First-principles data

| formula | symmetry | system | theory | remark | result | observed |
|---|---|---|---|---|---|---|
| Ac2 Ba1 I8 | C2/m, no. 12 | - | r²SCAN+rVV10 | - | mean Bader atomic volume of barium 29.6 Å³; mean Bader atomic volume of actinium 26.7 Å³; mean Bader atomic volume of iodine 49.5 Å³ | - |
| B2 Ir2 Sr1 | Fddd, no. 70 | - | r²SCAN+SOC | The undoped crystal's own electrons and holes change the coefficient by 10 μV/K or more up to 10²¹ per cm³ at 300 K, up to 10²¹ at 600 K and up to 10²¹ at 900 K, and the second set's often at heavier doping and lower temperature too. Those values hang on the overlap, and on giving electrons and holes the same relaxation time. r2SCAN can close a real gap. HSE06 gives these bands no gap | undoped c-axis Seebeck coefficient at 300 K 53 μV/K; undoped c-axis Seebeck coefficient at 600 K 89 μV/K; undoped c-axis Seebeck coefficient at 900 K 102 μV/K | - |
| Hf1 Ti4 Zn5 | P4/mmm, no. 123 | - | r²SCAN | - | total magnetic moment per atom 0.0 Bohr magnetons per atom | - |
| Sr3(BO3)2 | R-3c | electrons | HSE06+SOC | - | thermoelectric power (TEP) at 600 K with doping of 1e+18 per cubic centimetre -488 μV/K; thermoelectric power (TEP) at 600 K with doping of 1e+19 per cubic centimetre -292 μV/K; thermoelectric power (TEP) at 600 K with doping of 1e+20 per cubic centimetre -120 μV/K | - |
| CuAu-I ordered InGaAs2 | - | gallium monovacancy neighboring tin substituting for indium, an ordered alloy | HSE | Sn_In–v_Ga can rearrange into a lower defect | trap level E_t − E_v (1-/2-) 0.33 eV; trap depth E_c − E_t (1-/2-) 0.29 eV | - |
| Se5 Sn1 Te3 W3 | P3m1, no. 156 | - | LDA | - | mean atomic volume 23 Å^3/atom | - |
| As1 Mg2 N3 | Cmc21, no. 36 | aluminum substituting for magnesium, in equilibrium with the phases into which the crystal would decompose | r²SCAN with HSE06 band edges | - | defect formation energy at mid-gap 0.89 eV | - |
| Mg1 O2 Zn1 | P4/nmm, no. 129 | +1.5% uniaxial strain along [100] | rMS-RPBEl | - | mean atomic volume 10 Å^3/atom | - |
| Sr2Ni3Si2 | Pmma | - | r²SCAN | - | DOS at the Fermi level 0.62 per eV per atom | - |
| Cd1 H5 K1 Rb2 | I4/mcm, no. 140 | - | r²SCAN | - | energy above the convex hull 14 meV per atom; atomization energy per atom 1.91 eV/atom; theoretical density 2.91 g/cm³ | - |
| melt-quenched amorphous 84La2O3·16Al2O3 | - | - | r²SCAN+rVV10 | a learned potential made the glass | dielectric constant (electronic part) 4.04; zero-frequency dielectric constant 24.1 | - |
| Al1 Cd1 Sb1 Te1 | R3m, no. 160 | chromium substituting for aluminum | r²SCAN+rVV10 with HSE06 band edges | - | E_ZPL (electron capture, initial charge 0) 0.93 eV; Franck–Condon relaxation energy on electron trapping by the 0 charge state 0.14 eV; average phonon energy for electron capture in charge state 0 23 meV; lower bound on the Huang–Rhys factor S for electron capture in charge state 0 6.3; classical nonradiative multiphonon (NMP) barrier for electron capture in charge state 0 1.08 eV; emission maximum assuming radiative electron capture by a center of charge 0 0.79 eV | - |
| Au3 Ba2 | R-3m, no. 166 | - | r²SCAN | - | mean atomic volume 32 Å^3/atom | - |
| hexagonal tantalum heminitride | P-31m, no. 162 | - | r²SCAN | - | E_f -1.0 eV/atom | formation enthalpy -270.7 kJ/mol (298.15 K, combustion bomb calorimetry) |
| (102)-oriented Ga4 Mg1 Pt2 Sc1 surface | Amm2, no. 38 | Sc termination above Ga and, on the other side, Mg termination above Ga | r²SCAN | - | averaged surface energy E_surf 1.30 J m⁻²; isotropic part of the mean tensile surface stress 0.6 N/m | - |
| P42/mnm IrO2(110) on R-3m HgIn(11-20) | - | - | r²SCAN+rVV10 | - | separation work 2.13 J m⁻²; d_min (film–substrate) 2.13 Å; work function of IrO2 minus that of HgIn 2.04 eV | - |